DFT results

Measurements on LiO (P63/mmc) find a highest zone-centre phonon of 790 cm⁻¹ (powder, Raman). According to DFT-PBEsol, LiO (P42/mnm, no. 136) (remark: without LO-TO splitting) has a highest phonon wavenumber at q = 0 (without LO–TO splitting) of 884 cm⁻¹.

According to DFT-r2SCAN, Pt5AgSi (P4/mmm, no. 123) has a Vzz at the Ag nucleus of 1.51 ×10²¹ V/m², a silver electric field gradient (EFG) asymmetry parameter of 0.00 and a silicon electric field gradient (EFG) asymmetry parameter of 0.00.

At the r²SCAN+rVV10 level, tetragonal MnIr(110) deposited on α-CdP2(100) shows a minimum atom–atom distance between film and substrate of 2.33 Å and a dipole-induced potential shift at the interface of 0.93 eV.

According to DFT-r2SCAN, YAlCO (P63mc) has a highest lattice vibrational frequency of 797 cm⁻¹, a DOS-weighted average phonon frequency ωav of 379 cm⁻¹, a ΘD from the first moment of the phonon DOS of 727 K, a largest phonon band gap of 43 cm⁻¹, a zero-point vibrational energy (ZPVE) of 70.5 meV atom⁻¹ and a specific heat at constant volume at 298 K of 0.518 J/(g K).

According to HSE06+SOC, mobile electrons in Ca4PtO6 (R-3c, no. 167) has a (PF/τ)_max (300 K) of 19 ×10¹⁰ W/(m K² s), a (PF/τ)_max (600 K) of 34 ×10¹⁰ W/(m K² s) and a (PF/τ)_max (900 K) of 37 ×10¹⁰ W/(m K² s).

At the r²SCAN+rVV10 with HSE06 band edges level, S_Cd in CdS (P63mc, no. 186) (site 2b at 1/3 2/3 0.17) shows a trap level Et − Ev (+2/+1) of 0.20 eV, a trap depth Ec − Et (+2/+1) of 1.97 eV, a trap level Et − Ev (+1/0) of 0.78 eV, a trap depth Ec − Et (+1/0) of 1.39 eV, a trap level Et − Ev (0/−1) of 1.74 eV and a trap depth Ec − Et (0/−1) of 0.43 eV.

In experiments on GeP3 (R-3m), the volume is 17.81 Å³/atom (diffraction). According to DFT-r2SCAN, GeP3 (Pmm2) has a cell volume per atom of 17 Å³ per atom.

According to DFT-r2SCAN, a (100) slab of NaSr5Tl6 (Immm, no. 71) has a specific surface energy of 0.5 J/m².

According to DFT-HSE06, WRuIr2 (P4/mmm, no. 123) (on the lattice of WRuNi2) has a calculated VBM–CBM gap of 0.0 eV.

According to r²SCAN+rVV10, bcc K(100) deposited on cubic LiCl(100) has a minimum atom–atom distance between film and substrate of 3.38 Å and a dipole-induced potential shift at the interface of 0.499 eV.

At the r²SCAN+U level, Zn2FeV3O11 (P-1, no. 2) shows a linear pressure coefficient of Eg of -8.2 meV/GPa, a calculated ∂Eg/∂(ln V) of 1.08 eV, a calculated direct-gap volume deformation potential aV of 1.29 eV, a logarithmic derivative of the magnetic moment with respect to volume of 0.04 and a K of 132 GPa.

At the DFT-r2SCAN level, Cu6Al5 (Cmmm, no. 65) shows an interband ε2 at 0.5 eV of 49, an interband ε2 at 0.75 eV of 56, an interband ε2 at 1 eV of 34, an interband ε2 at 1.25 eV of 26, an interband ε2 at 1.5 eV of 29 and an interband ε2 at 2 eV of 36.

At the rVV10 level, NiGe (P4/nmm, no. 129) (-4.5% biaxial strain in the (110) plane, other dimensions held) (remark: without LO-TO splitting) shows a highest phonon wavenumber at q = 0 (without LO–TO splitting) of 339 cm⁻¹.

According to r²SCAN+SOC, BaIr4S8 (C2/m, no. 12) (remark: The undoped crystal's own electrons and holes change the coefficient by 10 μV/K or more up to 10¹⁹ per cm³ at 900 K, and the second set's often at heavier doping and lower temperature too. Those values hang on the gap, and on giving electrons and holes the same relaxation time. r2SCAN usually makes a gap too narrow. HSE06 gives these bands a gap of 1.61 eV) has an undoped electrical conductivity over relaxation time along the best-conducting direction at 600 K of 0.00034 ×10¹⁸ per Ω m s, an undoped electrical conductivity over relaxation time along the best-conducting direction at 900 K of 0.016 ×10¹⁸ per Ω m s, a relaxation-time-normalized conductivity at 600 K (undoped, second-highest principal value) of 0.00032 ×10¹⁸ per Ω m s, a relaxation-time-normalized conductivity at 900 K (undoped, second-highest principal value) of 0.015 ×10¹⁸ per Ω m s, a σ/τ (no doping, third principal direction, T = 600 K) of 0.00018 ×10¹⁸ per Ω m s and a σ/τ (no doping, third principal direction, T = 900 K) of 0.0082 ×10¹⁸ per Ω m s.

According to DFT-r2SCAN, a (001) slab of Y5Rh4Ir (P4/mmm, no. 123) (outermost layer a half-occupied layer of Y, subsurface Rh, Y, Rh, Y and Ir) has a direction-averaged surface stress (tensile positive) of 3.6 N/m.

According to r²SCAN+U, Cs4UBr7 (C2/m) has an E above hull of 51 meV atom⁻¹ and a D_calc of 4.00 g/cm3.